Calculated properties

Sc3ZnS in Pm-3m by DFT-PBEsol -> ν_VRH 0.239, longitudinal wave speed cL in a polycrystal 6.362 km/s, aggregate shear-wave velocity VS 3.727 km/s, θD from elastic constants 444.7 K
Li2CaGe in Fm-3m by DFT-PBEsol -> ν_VRH 0.195, longitudinal wave speed cL in a polycrystal 5.190 km/s, aggregate shear-wave velocity VS 3.196 km/s, θD from elastic constants 404.2 K
C15 NbCr2 by DFT-PBEsol -> ν_VRH 0.381, longitudinal wave speed cL in a polycrystal 6.417 km/s, aggregate shear-wave velocity VS 2.812 km/s, θD from elastic constants 397.2 K; vs measured: Poisson's ratio 0.34 (experiment quoted from Chu et al. 1995), Debye temperature 453.9 K (from elastic constants, from measured elastic moduli)
TiRu4In in F-43m by DFT-r2SCAN -> ν_VRH 0.389, longitudinal wave speed cL in a polycrystal 5.450 km/s, aggregate shear-wave velocity VS 2.328 km/s, θD from elastic constants 313.6 K